Simulation summary

Within HSE06+D3, hexagonal BeLiN (P6$_{3}$/mmc, No. 194) is found to have a theoretical least direct gap of 5.45 eV, a density of 2.33 g/cm³ and an energy above competing phases of 71 meV/atom. Experimentally, Ag3CuS2 (I41/amd) has a band gap of 1.05 eV (tetragonal, 298 K, direct, approximate value). Within r2SCANh, Ag3CuS2 (I41/amd) is found to have a theoretical least direct gap of 1.04 eV. Within DFT-HSE06, cubic HK$_{3}$Po (Pm$\bar{3}$m, No. 221) is found to have a theoretical least direct gap of 3.37 eV, a theoretical band gap with spin-orbit coupling of 2.72 eV and a theoretical least direct gap with spin-orbit coupling of 2.72 eV. Within DFT-HSE06, orthorhombic C$_{5}$H$_{9}$NO$_{2}$ (P2$_{1}$2$_{1}$2$_{1}$, No. 19) is found to have a theoretical least direct gap of 6.52 eV and a theoretical band gap with spin-orbit coupling of 6.37 eV. Within DFT-HSE06, tetragonal BeF$_{4}$Pb (I4$_{1}$/amd, No. 141) is found to have a theoretical least direct gap of 7.25 eV, a theoretical band gap with spin-orbit coupling of 6.42 eV and a theoretical least direct gap with spin-orbit coupling of 6.57 eV. monoclinic Ag$_{3}$RbSSe (C2/m, No. 12) was studied in DFT-HSE06, where its theoretical least direct gap equals 0.92 eV and its theoretical band gap with spin-orbit coupling equals 0.91 eV. triclinic C$_{24}$H$_{20}$FeN$_{10}$O$_{2}$ (P$\bar{1}$, No. 2) was studied in r2SCAN+rVV10, where its theoretical least direct gap equals 0.71 eV. Within DFT-HSE06, monoclinic Ca$_{5}$FeO$_{6}$ (C2/m, No. 12) is found to have a theoretical least direct gap of 3.46 eV. As measured, MgO6Ta2 (P42/mnm) has an optical gap of 4.28 eV (at an unstated temperature, from the absorption edge in transmission, on a single crystal) and a band gap of 4.28 eV (absorption edge in optical transmission). trigonal MgO$_{6}$Ta$_{2}$ (P321, No. 150) was studied in GW (G0W0@r2SCAN), where its theoretical least direct gap equals 5.60 eV, its quasiparticle weight at valence top equals 0.76, its quasiparticle weight at conduction bottom equals 0.81, its theoretical band gap with spin-orbit coupling equals 5.49 eV and its theoretical least direct gap with spin-orbit coupling equals 5.58 eV. NaCuSe2 (Pnnm) was studied in DFT-HSE06, where its theoretical least direct gap equals 1.48 eV and its theoretical band gap with spin-orbit coupling equals 0.83 eV. Within DFT-HSE06, monoclinic AgLaSe$_{2}$ (Cc, No. 9) is found to have a theoretical least direct gap of 2.67 eV and a theoretical band gap with spin-orbit coupling of 2.01 eV. Within DFT-r2SCAN, trigonal FO$_{2}$V (P3$_{1}$, No. 144) is found to have a theoretical least direct gap of 2.39 eV. MgB2C2 (Pnnm) was studied in DFT-HSE06, where its theoretical least direct gap equals 2.61 eV. As measured, Ag2S (low-temperature monoclinic, P21/c) has a band gap of 1.0 eV (298 K). orthorhombic Ag$_{2}$S (Cmcm, No. 63) was studied in DFT-r2SCAN, where its theoretical least direct gap equals 1.61 eV. Within r2SCAN+rVV10, monoclinic Ce$_{2}$Cs$_{3}$Se$_{6}$Y (C2/m, No. 12) is found to have a theoretical least direct gap of 0.90 eV. Within DFT-HSE06, cubic BaBiO$_{6}$TeTl (F$\bar{4}$3m, No. 216) is found to have a theoretical least direct gap of 2.74 eV and a theoretical band gap with spin-orbit coupling of 2.22 eV. Within DFT-HSE06, tetragonal Al$_{2}$Se$_{4}$Te (I4/m, No. 87) is found to have a theoretical least direct gap of 2.58 eV, a theoretical band gap with spin-orbit coupling of 2.09 eV and a theoretical least direct gap with spin-orbit coupling of 2.46 eV. Within DFT-HSE06, monoclinic S$_{4}$SeSr$_{5}$ (C2/m, No. 12) is found to have a theoretical least direct gap of 3.67 eV and a theoretical band gap with spin-orbit coupling of 3.23 eV. In the lab, GaLiTe2 (I-42d) shows a band gap of 2.31 eV (chalcopyrite). chalcopyrite GaLiTe$_{2}$ was studied in DFT-HSE06, where its theoretical least direct gap equals 2.58 eV and its theoretical band gap with spin-orbit coupling equals 2.22 eV. Within DFT-r2SCAN, monoclinic GdP$_{7}$ (P2$_{1}$/c, No. 14) is found to have a theoretical least direct gap of 0.97 eV. monoclinic Pb$_{6}$S$_{5}$Se (C2/m, No. 12) was studied in DFT-HSE06, where its theoretical least direct gap equals 0.79 eV, its theoretical band gap with spin-orbit coupling equals 0.28 eV and its theoretical least direct gap with spin-orbit coupling equals 0.28 eV. Within DFT-HSE06, monoclinic Li$_{2}$ScSe$_{4}$Y (P2/m, No. 10) is found to have a theoretical least direct gap of 2.23 eV, a theoretical band gap with spin-orbit coupling of 2.05 eV and a theoretical least direct gap with spin-orbit coupling of 2.08 eV. Measurements on MoO3 (orthorhombic alpha-MoO3, Pnma) find a smallest direct gap of 3.2 eV (nanostructure, diffuse reflectance spectroscopy). MoO3 (Pc) was studied in r2SCAN+U, where its theoretical least direct gap equals 2.54 eV. monoclinic C$_{10}$H$_{13}$N$_{3}$O$_{7}$ (P2$_{1}$, No. 4) was studied in DFT-HSE06, where its theoretical least direct gap equals 3.88 eV and its theoretical band gap with spin-orbit coupling equals 3.88 eV.